Calculated properties

HfFeSi (#62) was studied in PET-OMAD-S (machine-learned potential) (remark: without LO-TO splitting), where its ω_max(Γ) equals 423 cm⁻¹.
B1 yttrium nitride was studied in PBEsol (remark: doubtful: the gap is so narrow that the bands may be crossed or inverted), where its computed smallest valence-to-conduction band gap at the same k-point equals 0.442 eV. In experiments on it, the smallest direct gap is 1.45 eV (powder, optical absorption edge).
orthorhombic dicalcium silicide (#62) (element: H) was studied in r2SCAN, where its avg. E_bind of interstitial H equals 0.33 eV/atom, its volume expansion upon H insertion equals 9.0 %, its number of H atoms inserted per formula unit equals 2, its energy above the convex hull of competing phases when fully loaded with hydrogen equals 188 meV atom⁻¹ and its magnitude of the volume change per added H atom equals 3.7 Å^3.
InAl2SbAs2 (I-4m2) was studied in PBEsol (remark: doubtful), where its orientationally averaged electronic relative permittivity εr,∞ equals 12.72 and its mean long-wavelength refractive index equals 3.567.
Within r2SCAN+rVV10, MnOF (#11) is found to have a magnetic moment per atom of 0.00 μB/atom.
Pd2ZnAl (#225) was studied in r2SCAN, where its formation energy per atom equals -0.75 eV/atom.
Within PET-OMat-S (machine-learned potential), TaVC2 (#187) is found to have a K0 of 231 GPa.
Within PBEsol, HfNiGe (#216) (remark: doubtful) is found to have an orientationally averaged electronic relative permittivity εr,∞ of 19.66, an average κL at room temperature of 19.68 W m⁻¹ K⁻¹, a directionally averaged lattice thermal conductivity at room temperature without isotope scattering of 20.50 W m⁻¹ K⁻¹ and a mean long-wavelength refractive index of 4.434.
Within vdW-DF-cx, kyawthuite (bismuth antimonate) is found to have a cell volume per atom of 13.0 Å³ per atom. As measured, it has a volume of 12.86 Å³/atom (293 K, diffraction).
Within PET-OMat-S (machine-learned potential), the (11-20) surface of AgInS2 (P3m1) (6.1 Å film) is found to have a surface energy σ of 0.22 J m⁻².
MnFeCo2Ni4 (#25) was studied in PET-OMat-S (machine-learned potential), where its Voigt–Reuss–Hill shear modulus equals 85.99 GPa, its modulus of elasticity (Hill average) equals 221.8 GPa, its Voigt-Reuss-Hill Poisson ratio ν_VRH equals 0.289, its longitudinal wave velocity of the polycrystalline aggregate equals 5.790 km s⁻¹, its polycrystalline shear wave velocity equals 3.152 km s⁻¹ and its Debye temperature ΘD from the average sound velocity equals 469.1 K.
wurtzite aluminum nitride (#186) was studied in GW (G₀W₀@PBEsol), where its computed energy band gap equals 5.76 eV. Measurements on it find a band gap of 6.2 eV (wurtzite, 298 K).
Within PBE+U, Mg2ZrTiO6 (#87) is found to have a cell volume per atom of 11.7 Å³ per atom.
ReRhPt (#62) (element: Pt) was studied in PBEsol, harmonic, where its single-axis r.m.s. vibration amplitude of platinum at 298 K calculated with the PBEsol functional equals 0.048 Å.
Within GW (G₀W₀@PBE), zinc-blende aluminum phosphide (#216) (at p = 3 GPa) is found to have a computed energy band gap of 2.25 eV. Experimentally, AlP (F-43m) at ambient pressure has a band gap of 2.45 eV (300 K).
Within r2SCAN, a neutral vacant titanium site (site 2 of 2) in ZrTi3O8 (#21) (36 atoms/cell) (remark: doubtful) is found to have a net spin magnetisation per cell of 4 μ_B.
Within PBEsol, KZnSb (P-6m2) (+3% biaxial strain in the (0001) plane) is found to have a minimum optical phonon frequency ω_min at the Γ point (imaginary modes negative) of 78.40 cm⁻¹.
Within r2SCAN+rVV10, Na2BeF4 (sodium tetrafluoroberyllate) (#62) (remark: without LO-TO splitting) is found to have an ω_max(Γ) of 910 cm⁻¹.
Sr2CaN2 (I4/mmm) was studied in RPBE+D3, where its DOS near EF (about ±0.2 eV) equals 0.682 states/eV per atom.
A neutral magnesium-on-zinc antisite (site 1 of 3) in Mg2CdZn3S6 (#156) (36-atom cell, μi = μi(pure element)) was studied in PET-OMat-S (machine-learned potential), where its E_f equals -1.25 eV.
Within r2SCAN, Ag3P16I3 (#31) is found to have a hole effective mass in the heaviest direction of 22.83 m_0, a separation ΔE between the top valence band and the next lower band at the hole band edge of 0.63 eV, a minimum energy separation to the next conduction band for states near the CBM of 0.25 eV, a minimum energy spacing between the highest and second-highest valence bands near the band edge of 0.05 eV, a magnitude of the exchange splitting of the conduction band edge of 0.00 eV and an absolute VBM offset between spin channels of 0.00 eV.
Within r2SCAN, La3CuGaS7 (#173) is found to have a K0 of 63 GPa.
Li4BeN2 (#71) was studied in HSE06, where its computed energy band gap equals 1.69 eV.
Within r2SCAN, PaV2O6 (#162) is found to have a formation energy per atom of -3.11 eV/atom.